DFT results

A (100) slab of monoclinic Al$_3$Cu$_7$ (C2/m, no. 12) (19.2 Å film) was studied in DFT-HSE06 (remark: doubtful: it includes the strain energy of another functional's geometry), where its surface energy equals 1.65 J/m2.
tetragonal Mg$_5$YSr$_4$ (P4/mmm, no. 123) was studied in DFT-r2SCAN, where its hydrostatic bulk modulus equals 23.8 GPa.
ZrAuAl (P63/mmc) (-1.5% uniaxial strain along [11-20]) was studied in DFT-r2SCAN, where its volume equals 18.3 Å³/atom.
When SnHgTl2Te4 (I-42m) is measured, the volume is 31.54 Å³/atom (175 K, diffraction). Within r²SCAN+rVV10, tetragonal SnHgTl$_2$Te$_4$ (I$\bar{4}$2m, no. 121) is found to have a volume of 32.5 Å³/atom.
tetragonal Zn$_2$Au$_5$Sr$_2$ (P4/mmm, no. 123) was studied in DFT-r2SCAN, where its interband ε2 (0.5 eV) equals 52, its interband ε2 (0.75 eV) equals 42, its interband ε2 (1 eV) equals 38, its interband ε2 (1.25 eV) equals 33, its interband ε2 (1.5 eV) equals 22 and its interband ε2 (2 eV) equals 14.
Within DFT-r2SCAN, NaAgIn2Te4 (I-42m) is found to have a hole mass (harmonic mean over directions) of 0.300 m_e.
Within r²SCAN+rVV10, orthorhombic CdK$_2$SiTe$_4$ (Fmm2, no. 42) is found to have an electron effective mass of 0.51 m_e.
Within DFT-r2SCAN, tetragonal BeNa$_2$SiS$_4$ (I$\bar{4}$, no. 82) is found to have an electrons per atom (filled shells, Si 3p) of 2.2, an electrons per atom (filled shells, S 3p) of 4.8 and a band centre from the valence band top (filled shells, S 3p) of -1.81 eV.
orthorhombic Rh$_5$MnNb$_2$ (Pbam, no. 55) was studied in DFT-r2SCAN, where its volume equals 14.6 Å³/atom.
Within DFT-r2SCAN, tetragonal Fe$_3$RuTa$_4$ (P4/mmm, no. 123) is found to have a transverse speed of sound in a polycrystal of 2.404 km/s and an elastic Debye temperature of 327.4 K.
Within PET-OMat-S (machine-learned potential), trigonal Bi$_2$ThLi$_2$ (P$\bar{3}$m1, no. 164) is found to have a volume of 28.8 Å³/atom.
Within r²SCAN+rVV10, K3TaSe4 (Pnma) is found to have a hole mass (along b) of 1.4 m_e, a hole mass (along a) of 1.7 m_e and a hole mass (along c) of 3.5 m_e.
Within r²SCAN+rVV10, triclinic (C$_6$H$_{18}$N$_2$)Cl$_2$ (P$\bar{1}$, no. 2) is found to have an energy above hull of 118 meV/atom, a cohesive energy of 3.89 eV/atom and a density of 1.33 g/cm³.
A missing O atom (V$_{O}$) in monoclinic ZnMg$_3$O$_4$ (Cm, no. 8) (site 2a at 0.3 0 0.3, in the growth that favours it most) was studied in r²SCAN with HSE06 band edges (remark: further charges may be stable), where its formation energy with Fermi level at valence band top (charge +2) equals -2.65 eV, its formation energy with Fermi level at valence band top (charge +1) equals -0.44 eV and its formation energy with Fermi level at valence band top (charge 0) equals 1.87 eV.
monoclinic GaPSe$_2$S$_2$ (C2, no. 5) was studied in r²SCAN+D3, for its lowest face, where its surface energy equals 0.48 J/m² and its surface ionisation energy of the face equals 6.27 eV.
Rb2PaPu2S6 (C2/m) was studied in r²SCAN+rVV10, where its magnetic moment equals 0.00 μB/atom.
tetragonal SnZn$_2$Pd$_4$Mg (P4/mmm, no. 123) was studied in DFT-r2SCAN, where its formation energy equals -0.57 eV/atom.
Within r²SCAN+U, cubic RhNiSr$_2$O$_6$ (Fm$\bar{3}$m, no. 225) is found to have a field gradient Vzz (Sr) of 0.33 ×10²¹ V/m², a field gradient's asymmetry (Sr) of 0.00, a quadrupole coupling size (Sr) of 2.40 MHz, a highest NQR line (Sr) of 0.400 MHz, a field gradient Vzz (Ni) of -0.079 ×10²¹ V/m² and a field gradient's asymmetry (Ni) of 0.00.
Sr4Ag2Au5 (P2/m) was studied in DFT-r2SCAN, where its interband ε2 (0.5 eV) equals 56, its interband ε2 (0.75 eV) equals 26, its interband ε2 (1 eV) equals 15, its interband ε2 (1.25 eV) equals 14, its interband ε2 (1.5 eV) equals 14 and its interband ε2 (2 eV) equals 12.
Within PET-MAD-S 1.6 (machine-learned potential), a Sn-for-In substitution (Sn$_{In}$) (site 2 of 2) in orthorhombic cadmium indium selenide (CdIn$_2$Se$_4$) (Fmm2, no. 42) (1 in 8) is found to have a substitution energy of 0.99 eV.
Within DFT-r2SCAN, Ca2Pt6P (C2/m) is found to have an elastic constant (C46) of -1.9 GPa.
Within DFT-r2SCAN, Ca2VO3 (P-3m1) is found to have a density of 4.07 g/cm³, an energy above competing phases of 34 meV/atom and a cohesive energy of 5.76 eV/atom.
tetragonal Sc$_2$Ba$_3$O$_5$S (P4/mmm, no. 123) was studied in DFT-r2SCAN, where its bulk modulus equals 88 GPa.
orthorhombic titanium(IV) selenide (TiSe$_2$) (Pbcn, no. 60) (-2.4% biaxial strain in the (001) plane) was studied in DFT-PBEsol, where its lowest optical phonon at the zone centre (negative if imaginary) equals 74.89 cm⁻¹.
monoclinic Rh$_4$Si$_3$P (Pm, no. 6) was studied in DFT-r2SCAN, where its plasma frequency equals 3.46 eV, its rms Fermi velocity equals 6.21 ×10⁵ m/s, its resistivity times mean free path equals 26.5 ×10⁻¹⁶ Ω m², its lowest plasma frequency equals 1.74 eV, its highest plasma frequency equals 5.24 eV and its resistivity times mean free path along best axis equals 12.4 ×10⁻¹⁶ Ω m².
Within DFT-r2SCAN, a random solid solution of Hf$_{0.375}$Zr$_{0.625}$O$_2$ (P2$_1$/c, no. 14) is found to have a volume of 11.7 Å³/atom.
Within r²SCAN+U, triclinic V$_5$O$_9$ (P1, no. 1) is found to have a magnetic moment of 0.50 μB/atom.
orthorhombic MnLi$_5$Cl$_8$ (Cmmm, no. 65) was studied in r²SCAN+U, where its electron effective mass equals 5.50 m_e.
orthorhombic Ir$_2$FeCa$_2$ (Immm, no. 71) was studied in r²SCAN + SOC, where its magnetic anisotropy constant equals 0.076 MJ/m³ and its magnetic anisotropy energy equals 0.048 meV per magnetic atom.
Within DFT-r2SCAN, YTiTaIr2 (I-4m2) is found to have a plasma frequency of 3.66 eV, a rms Fermi velocity of 3.91 ×10⁵ m/s, a resistivity times mean free path of 15.0 ×10⁻¹⁶ Ω m², a lowest plasma frequency of 3.23 eV, a highest plasma frequency of 3.86 eV and a resistivity times mean free path along best axis of 13.6 ×10⁻¹⁶ Ω m².
trigonal Nb$_2$HfS$_6$ (P$\bar{3}$1m, no. 162) was studied in HSE06+D3(BJ), where its calculated band gap equals 0.00 eV.
Within DFT-HSE06, In in place of Ga at the interface of Pt(311) on GaN(10-10) (2.02×10¹⁴ per cm²) (remark: an idealized interface; the same calculation in r2SCAN failed its lab check on Si and Ge) is found to have a segregation energy (from the interior of GaN) of -0.79 eV and a shift of the electron barrier (doped less clean) of 0.14 eV.